Calculations on ZrNiSi<sub>2</sub> (Immm) with r²SCAN yield an electric field gradient V<sub>zz</sub> at Ni of -1.27 ×10²¹ V/m², a (V<sub>xx</sub> − V<sub>yy</sub>)/V<sub>zz</sub> at the Ni site of 0.72, a magnitude of the Ni quadrupole coupling constant of 4.99 MHz and a highest nuclear quadrupole resonance frequency of nickel of 2.71 MHz. Calculations on FeTaO<sub>4</sub> (Pbcn) with r²SCAN yield an AFM ordering temperature (T<sub>N</sub>) of 210 K. In the lab, FeTaO4 (P42/mnm) shows a Néel temperature of 180 K. With r²SCAN, we obtain for Ac<sub>3</sub>NbO<sub>7</sub> (Cmm2) a bulk modulus K of 126 GPa. Calculations on WRh<sub>5</sub>Zn<sub>4</sub> (P4/mmm) with r²SCAN yield a modulus of rigidity (G) of 84.3 GPa, a modulus of elasticity in tension of 224 GPa, a Poisson's ratio of 0.33, a calculated density of 11.8 g/cm^3, a modulus of hydrostatic compression of 216 GPa and an A<sub>U</sub> of 1.9. Calculations on Bi<sub>2</sub>CoSnO<sub>6</sub> (P2<sub>1</sub>/c) with r2SCAN+U yield a Pugh's ductility index (B/G) of 2.63, a longitudinal elastic wave velocity (v<sub>l</sub>) of 5.10 km s⁻¹, a v<sub>t</sub> of 2.56 km s⁻¹, a mean acoustic wave velocity of 2.87 km s⁻¹, a Debye temperature θ<sub>D</sub> of 365 K and a minimum lattice thermal conductivity of 1.0 W/(m·K). With r2SCAN+rVV10, we obtain for Ba<sub>2</sub>AsI (R-3m) a 5p orbital population per I atom (occupied states) of 5.7 and a centroid of the occupied I 5p PDOS (E<sub>VBM</sub> = 0) of -3.53 eV. Calculations on BaPdZn<sub>11</sub> (C2/m) with r²SCAN yield a spectral extent of optical hyperbolicity of 0.00 eV and an average interband dielectric loss factor ε″ over the 800–2500 nm band of 52. Calculations on Y<sub>4</sub>RuZn<sub>3</sub> (P4/mmm) with r²SCAN yield an E<sub>form</sub> of -0.41 eV per atom. Calculations on Ca<sub>6</sub>RhPd<sub>5</sub> (Cmmm) with r²SCAN yield an ε<sub>2</sub> at 0.5 eV excluding the intraband (Drude) term of 85, an ε<sub>2</sub> at 0.75 eV excluding the intraband (Drude) term of 45, an ε<sub>2</sub> at 1 eV excluding the intraband (Drude) term of 41, an ε<sub>2</sub> at 1.25 eV excluding the intraband (Drude) term of 26, an ε<sub>2</sub> at 1.5 eV excluding the intraband (Drude) term of 16 and an ε<sub>2</sub> at 2 eV excluding the intraband (Drude) term of 7.9. With HSE, we obtain for cubic BaZrO<sub>3</sub> a theoretical minimum direct band gap of 4.99 eV, a calculated density of 6.23 g/cm^3 and an energy above the lowest-energy combination of other phases of -48 meV atom⁻¹. As measured, it has a smallest direct gap of 4.89 eV (cubic perovskite, UV-visible transmittance) and a density of 6.26 g/cm³ (cubic, theoretical density). With GGA-PBEsol, we obtain for ordered SrMg<sub>0.5</sub>Zn<sub>0.5</sub> (P4/mmm) (+1.12% shear strain between [100] and [001]) (remark: without LO-TO splitting) a highest phonon wavenumber at q = 0 (without LO–TO splitting) of 167 cm-1. Calculations on TiTaNbAl<sub>5</sub> (P4/mmm) with GGA-PBEsol yield an elastic modulus C<sub>33</sub> of 232.4 GPa, an elastic modulus C<sub>44</sub> of 98.86 GPa and a Hill-averaged Poisson ratio of 0.254. With r²SCAN, we obtain for Y2MnC2 (Pnma, No. 62) an elastic stiffness C44 of 53.9 GPa, an elastic stiffness C55 of 85.7 GPa and an elastic stiffness C66 of 63.6 GPa. With r²SCAN, we obtain for GdNiC<sub>2</sub> (Amm2) a C–C nearest-neighbor distance of 1.36 Å, a shortest Ni–C bond length of 1.94 Å and a shortest Gd–C bond length of 2.67 Å. Calculations on NaLi2CeCl6 (R3, No. 146) with r2SCAN+U yield an atomic volume of 23.9 Å³ per atom. Calculations on V on Ge's site in TlLaGeSe4 (Pbca) (in the growth that favours it most) with r2SCAN+rVV10 with HSE06 band edges yield a formation energy (charge +1, Fermi level at VBM) of -0.22 eV, a formation energy (charge 0, Fermi level at VBM) of 0.66 eV and a formation energy (charge -1, Fermi level at VBM) of 1.83 eV.